Computed values

- OsBi4I2 (I4/m): hybrid DFT (HSE06) theoretical minimum direct band gap 1.15 eV
- InGa3Al2As6 (P3m1), -1% biaxial strain in the (11-20) plane: DFT (r2SCAN) unit cell dimension a 4.022 Å, c-axis lattice parameter 19.86 Å, ρ_calc 4.899 g/cm^3, average nearest-neighbour interatomic distance 2.455 Å, shortest In–X distance (X in the first shell) 2.552 Å, d_max from In to its first coordination shell 2.616 Å
- RhTaO4 (I4_1md), (100) face: r2SCAN+rVV10 valence band maximum below the vacuum level 6.36 eV
- Sn3TeI2Br2 (P-3m1): hybrid DFT (HSE06) theoretical minimum direct band gap 1.54 eV
- YCoC2 (Cc): DFT (r2SCAN) ρ_calc 5.96 g/cm^3, decomposition energy (negative if stable) -64 meV atom⁻¹, cohesive energy 6.41 eV per atom, Fermi-level density of states 0.32 per eV per atom
- CaPt4Bi (F-43m): DFT (r2SCAN) atomic volume 18.8 Å3/atom
- CaH2 (Fm-3m): DFT (r2SCAN) shear modulus G 34 GPa, elastic modulus (E) 82 GPa
- Ca3BN3 (P4/mmm): SevenNet-l3i5 (machine-learned potential) atomic volume 14.9 Å3/atom; vs experimental value: volume = 14.78 Å³/atom (diffraction)
- RaLu2O4 (Cmcm): hybrid DFT (HSE06) formation enthalpy -3.24 eV per atom
- Pt2B (P63/mmc): DFT-PBE ρ_calc 17.07 g/cm^3, decomposition energy (negative if stable) 73 meV atom⁻¹, cohesive energy 5.96 eV per atom, Fermi-level density of states 0.65 per eV per atom
- cubic K3Sb (Fm-3m): hybrid DFT (HSE06) theoretical minimum direct band gap 1.36 eV; vs experimental value: band gap = 1.4 eV (cubic, p-type photocathode)
- chalcopyrite-type zinc tin antimonide: hybrid DFT (HSE06) theoretical minimum direct band gap 0.58 eV; vs experimental value: band gap = 0.4 eV (chalcopyrite, 298 K)
- K2Na2TeO5 (C2): r2SCAN+rVV10 magnetic moment 0.00 Bohr magnetons per atom
- LiMgAuIn (F-43m): DFT (r2SCAN) ρ_calc 8.00 g/cm^3, cohesive energy 2.78 eV per atom, Fermi-level density of states 0.22 per eV per atom
- Ra2SbBr (R-3m): HSEsol theoretical minimum direct band gap 1.60 eV, ρ_calc 6.06 g/cm^3, decomposition energy (negative if stable) 11 meV atom⁻¹
- calcium hexafluoroplumbate (Fm-3m): hybrid DFT (HSE06) theoretical minimum direct band gap 5.99 eV